With PBE, we obtain for CeB6 (Pm-3m) (non-spin-polarized) a volume of 9.9 Å³ per atom. Experiment gives CeB6 (Pm-3m) a volume of 10.14 Å³/atom (298 K, diffraction).

Calculations on NaMgF3 (P213) with HSE06 yield a calculated least direct gap of 8.84 eV.

Calculations on RhTe (Fm-3m) with r²SCAN yield a width of the hyperbolic range of photon energy of 0.00 eV, a chroma C* of 5, a lightness L* of 85, a redness a* of -1, a yellowness b* of 5 and a least plasma energy over polarisations of 8.19 eV.

Calculations on KBaSb2O6 (Fm-3m) with r²SCAN yield an energy of formation of -1.97 eV per atom.

Calculations on Zr2O2SeS (P4mm) with a learned potential, which relaxed it where DFT didn't yield a volume, as a learned potential alone relaxes it of 14.04 Å³ per atom, a formation energy, as a learned potential alone relaxes it of -2.738 eV per atom and an energy above rivals, as a learned potential alone relaxes it of 10 meV per atom.

Calculations on Sn2SBr2 (P-3m1) with r2SCAN+rVV10 yield a volume of 29.7 Å³ per atom.

Calculations on Be2C (Fm-3m) (at 20 GPa) with PBEsol yield a lowest optical phonon at the zone centre (negative if imaginary) of 757.1 cm⁻¹, a mean lattice thermal conductivity at 300 K of 175.6 W/(m K) and a mean lattice thermal conductivity at 300 K with a single isotope of each element of 178.7 W/(m K). In experiments on Be2C (cubic, Fm-3m) at ambient pressure, the thermal conductivity is 21 W/(m K) (293 K).

With PET-OMAD-S (machine-learned potential), we obtain for CaCd2As2 (P-3m1) an elastic constant C44 of 26.54 GPa, a Poisson's ratio (Hill average) of 0.267, a longitudinal speed of sound in a polycrystal of 3.986 km/s, a transverse speed of sound in a polycrystal of 2.246 km/s and an elastic Debye temperature of 259.8 K.

With r2SCAN, we obtain for GaP grown in a hydrogen ambient (10^−2 bar, 1000 °C, anion share 0) with Mg at a doping level of 10^18.1 cm⁻³ and given a post-growth anneal at 500 °C a log10 of the holes per cm³ of 18.01, an acceptor level of 0.0392 eV and a supersaturation of -0.315 eV.

With PBEsol, we obtain for rock-salt SrS (Fm-3m) a mean lattice thermal conductivity at 300 K of 12.66 W/(m K) and a mean lattice thermal conductivity at 300 K with a single isotope of each element of 12.77 W/(m K).

With PBE, we obtain for InGaAs2 (R-3m) (+1.6% equibiaxial strain in (0001)) a strain normal to the (0001) plane of -1.953 %.

With revPBE, we obtain for HfZrO4 (Pmmn) (remark: doubtful: it includes the strain energy of another functional's geometry) an energy of formation of -3.21 eV per atom.

With r²SCAN, we obtain for Ni3Cd2S2 (R-3m) a net moment of 0.00 μB per atom.

With r²SCAN, we obtain for CeIr2Pt2B4 (P-4) a density of 13.18 g/cm³ and a cohesive energy of 6.61 eV/atom.

With LDA, we obtain for Sr4TeS3 (Pm-3m) a volume of 28.2 Å³ per atom.

Calculations on MoGeSi (Fdd2) with PBEsol yield an energy of formation of -0.31 eV per atom.

Calculations on CuTlIn (F-43m) with linear response in PBEsol yield an electron-phonon coupling λ of 0.40.

Calculations on K4Po3 (R-3m) with r2SCAN+rVV10 yield an energy of formation of -0.94 eV per atom.

Calculations on CuIn5S8 (F-43m) with r2SCAN+rVV10 yield an energy of formation of -0.75 eV per atom.

With r²SCAN, we obtain for TlWSbO6 (Ima2) an energy of formation of -1.83 eV per atom.

With PBEsol, we obtain for Ni6H (P-31m) a phonon-limited resistivity at 300 K along the best direction of 4.43 μΩ cm, a mean spin polarisation of a current that phonons alone scatter of 81 %, a size of the mean spin polarisation of a current that phonons alone scatter of 81 % and a largest spin polarisation along any direction of a current that phonons alone scatter of 84 %.

Calculations on AlB2-type NbB2 (P6/mmm) with PBE yield a density of states within about 0.2 eV of the Fermi level of 0.351 states/eV per atom and a mean Fermi velocity of 8.055 10⁵ m/s.

Calculations on a sheet of Sn2TeSSe2 (P2/m) (1 layer) with PET-OMat-S+D3(BJ) (machine-learned potential) yield a cleavage energy of 0.36 J/m².

Calculations on L12 ScAl3 (pressure: 15 GPa) with PET-OMAD-S (machine-learned potential) yield a volume of 14.7 Å³ per atom.